First-principles data

Compound, Symmetry, System, Method, Remark, Result, observed
CuZn, Pmma, no spin, r2SCAN, -, V/N 12.4 Å³ per atom, CuZn (Pm-3m): volume = 12.77 Å³/atom (diffraction)
tetragonal SrAuIn6, P4/mmm, -, r2SCAN, -, lightness (L*) 84; redness (a*) 1; b* coordinate in CIELAB colour space -3; C* 4, -
orthorhombic MgSnAsP, I212121, Va_P, r2SCAN+rVV10 with HSE06 band edges, -, ε(+/0) − E_v 0.65 eV; E_c − ε(+/0) 1.06 eV; ε(0/−) − E_v 0.89 eV; E_c − ε(0/−) 0.83 eV, -
Rb2GaNpCl6, P-1, -, r2SCAN+rVV10, -, effective mass of holes in a direction inclined at 13° to [101] 4.0 m_e; effective mass of holes in a direction inclined at 8° to [10−1] 21 m_e; effective hole mass at 10 degrees from the direction perpendicular to the a–c plane 26 m_e, -
rhombohedral Ca4CoO6, R-3c, -, r2SCAN+U, -, V/N 12.1 Å³ per atom, -
cubic LiGaRh4O8, F-43m, -, r2SCAN, signs depend on the cell's orientation, Pockels coefficient r41 -0.79 pm/V, -
monoclinic Cu3TaTeSe2S, Cm, p-type transport, HSE06+SOC, -, Seebeck coefficient at 300 K and a carrier concentration of 1e+18 cm⁻³ 411 μV K⁻¹; Seebeck coefficient at 300 K and a carrier concentration of 1e+19 cm⁻³ 220 μV K⁻¹; Seebeck coefficient at 300 K and a carrier concentration of 1e+20 cm⁻³ 78 μV K⁻¹; Seebeck coefficient at 300 K and a carrier concentration of 1e+21 cm⁻³ 46 μV K⁻¹, -
KUCl4, C2/c, -, r2SCAN+U shifted to the HSE06 gap, -, threshold energy for direct absorption of 10 per micrometer 0.85 eV; η_max of an ideal 0.5 μm thick solar cell (direct transitions only) 25.3 %, -
orthorhombic KLiSO4, Pna21, -, r2SCAN, -, K 3p PDOS per atom integrated over occupied states 6.0; occupied K 3p band center relative to the valence band maximum -11.09 eV; S 3p PDOS per atom integrated over occupied states 1.2; occupied S 3p band center relative to the valence band maximum -5.89 eV; O 2p PDOS per atom integrated over occupied states 5.0; occupied O 2p band center relative to the valence band maximum -2.55 eV, -
orthorhombic K5ThF9, Cmc21, -, r2SCAN, -, K 3p PDOS per atom integrated over occupied states 6.0; occupied K 3p band center relative to the valence band maximum -9.93 eV; Th 6d PDOS per atom integrated over occupied states 1.2; occupied Th 6d band center relative to the valence band maximum -2.35 eV; Th 5f PDOS per atom integrated over occupied states 0.6; occupied Th 5f band center relative to the valence band maximum -1.60 eV, -
Zr3S4Te2, P-3m1, -0.5% biaxial strain in the (0001) plane, rVV10, -, DOS near E_F (about ±0.2 eV) 0.280 states/eV per atom; E_strain 0.589 meV/atom; mean in-plane stress σ_∥ (positive = tensile) -0.568 GPa, -
trigonal AgHgUBr6, P-31c, -, r2SCAN+rVV10, -, occupied U 5f band center relative to the valence band maximum -0.30 eV; Br 4p PDOS per atom integrated over occupied states 5.4; occupied Br 4p band center relative to the valence band maximum -3.59 eV, -
monoclinic BaSrPdO3, C2/m, -, r2SCAN, -, hole polaron coupling constant (Froehlich alpha) 3.87; polaronic binding energy of a hole 188 meV; effective LO phonon energy ħω_LO 44 meV, -
monoclinic Rb3Li2VF9, C2/m, -, r2SCAN+U, -, m*_DOS (electrons) 18 m_e; N_C (300 K) 1.9e+21 per cm³; energy of the next same-spin conduction band above the lowest conduction band 0.00 eV; spin splitting between the conduction band edges 0.72 eV; effective hole mass for density of states calculations 14 m_e; N_v at 300 K 1.3e+21 per cm³, -
triclinic LiYZr15O30, P1, -, r2SCAN, -, volumetric mass density 5.62 g cm⁻³; energy above the convex hull of competing phases 76 meV/atom; cohesion energy 7.31 eV atom⁻¹, -
triclinic Ag4SnGe3P4H12I8Br4, P1, -, HSEsol, -, enthalpy of formation -0.29 eV atom⁻¹, -